Calculated properties

crystal  symmetry  method  result  experimental value
BaCo4Sb2O12  I4/m  r2SCAN+U  frequency of the highest phonon mode 810 cm^-1; highest LO phonon frequency at Γ 807 cm^-1; mean vibrational frequency 427 cm^-1; Debye temperature from the mean phonon frequency 819 K; max. phononic bandgap width 65 cm^-1; energy of zero-point lattice vibrations 79.4 meV atom⁻¹  -
triclinic Sr$_2$Co$_2$O$_5$  P1, triclinic  HSE06  largest sphere-integrated Co moment magnitude 2.94 Bohr magnetons; largest sphere-integrated O moment magnitude 0.30 Bohr magnetons  SrCoO2.5 (Ima2): ordered moment 3.12 μB (for Co, give or take 0.13, the larger of two, on the octahedral site, at 10 K, by neutron diffraction, on a powder)